First-principles data

La5YN4 (space group C2/m, #12) was studied in DFT-r2SCAN, where its crystallographic density D_x equals 6.42 g/cm3. amorphous Al0.6La0.25Hf0.15Ox was studied in r2SCAN+rVV10 (remark: a learned potential made the glass), where its dens. equals 5.186 g/cm3, its Young's modulus equals 118.670 GPa, its mean cation coordination number equals 5.446, its mean bond length ⟨d⟩ equals 2.100 angstrom and its energy of formation ΔE_f equals -3.456 eV atom⁻¹. amorphous Si-Al-O-N (cation ratio Si:Al = 75:25, N/(N+O) = 0.2) was studied in r2SCAN+rVV10 (remark: a learned potential made the glass), where its mass density ρ_m equals 2.47 g/cm3. Within DFT-PBEsol, ZnH4O2Br2 (space group C2/m, #12) is found to have a crystallographic density D_x of 3.474 g/cm3, an average nearest-neighbor distance ⟨d_NN⟩ of 1.394 angstrom, a length of lattice vector a of 7.753 angstrom, a lattice constant b of 8.724 angstrom, a lattice parameter c of 3.774 angstrom and a cell angle beta (conventional cell) of 102.0 degrees. amorphous As14Se52Te34 was studied in r2SCAN+rVV10, where its dens. equals 4.983 g/cm3, its mean number of nearest neighbours equals 2.247 and its mean bond length ⟨d⟩ equals 2.553 angstrom. Within r2SCAN+rVV10, Zr2SnS6 (space group P-31m, #162) is found to have a crystallographic density D_x of 3.93 g/cm3, an energy above the lowest-energy combination of other phases of 62 meV per atom and a cohesive energy per atom of 5.07 eV atom⁻¹. Experimentally, unstrained FeSi (P213) has a density of 6.1 g/cm³. epsilon-FeSi ((001) in-plane biaxial strain of +2%) was studied in DFT-r2SCAN, where its crystallographic density D_x equals 6.348 g/cm3, its average nearest-neighbor distance ⟨d_NN⟩ equals 2.272 angstrom, its distance from iron to the closest atom in its first coordination shell equals 2.272 angstrom, its maximum first-shell Fe–neighbour separation r_max equals 2.740 angstrom and its out-of-plane strain normal to (001) equals -1.211 %. Within DFT-r2SCAN, Ag3AsS4 (space group Pmn21, #31) is found to have a crystallographic density D_x of 4.84 g/cm3, an energy above the lowest-energy combination of other phases of -2 meV per atom and a cohesive energy per atom of 3.06 eV atom⁻¹. Within DFT-r2SCAN, Ca4GaBi (space group C2/c) is found to have a crystallographic density D_x of 3.66 g/cm3. Within r2SCAN+rVV10, CoSnAs (space group Pmn21, #31) is found to have a crystallographic density D_x of 8.02 g/cm3, a cohesive energy per atom of 3.93 eV atom⁻¹ and a density of states at the Fermi level of 0.467 per eV per atom. Y2WIr3 (space group R-3m, #166) was studied in DFT-r2SCAN, where its crystallographic density D_x equals 14.15 g/cm3, its energy above the lowest-energy combination of other phases equals -47 meV per atom, its cohesive energy per atom equals 7.03 eV atom⁻¹ and its density of states at the Fermi level equals 0.49 per eV per atom. Within DFT-r2SCAN, InZrN (space group P4/nmm, #129) is found to have a crystallographic density D_x of 6.97 g/cm3, an energy above the lowest-energy combination of other phases of 179 meV per atom, a cohesive energy per atom of 5.42 eV atom⁻¹ and a density of states at the Fermi level of 0.30 per eV per atom. Within DFT-r2SCAN, Ba3Rh2IrO9 (space group R-3m, #166) is found to have a crystallographic density D_x of 7.59 g/cm3. Measurements on BaGe6 (Cmcm) find a = 4.769, b = 10.777, c = 12.385 Å (293 K, diffraction, on the paper's own axes). Within DFT-r2SCAN, BaGe6 (space group Cmcm) is found to have a crystallographic density D_x of 5.661 g/cm3, an average nearest-neighbor distance ⟨d_NN⟩ of 2.612 angstrom, a length of lattice vector a of 4.090 angstrom, a lattice constant b of 12.80 angstrom, a lattice parameter c of 12.84 angstrom and a ⟨d_NN⟩ (Ba site, 14-fold coordination) of 3.578 angstrom. Within r2SCAN+rVV10, amorphous SiCaOx (Si:Ca = 92:8) (remark: a learned potential made the glass) is found to have a mass density ρ_m of 2.38 g/cm3. Ca3SnO4 (space group P21/m, #11) was studied in DFT-r2SCAN, where its crystallographic density D_x equals 4.20 g/cm3, its energy above the lowest-energy combination of other phases equals 139 meV per atom and its cohesive energy per atom equals 5.28 eV atom⁻¹.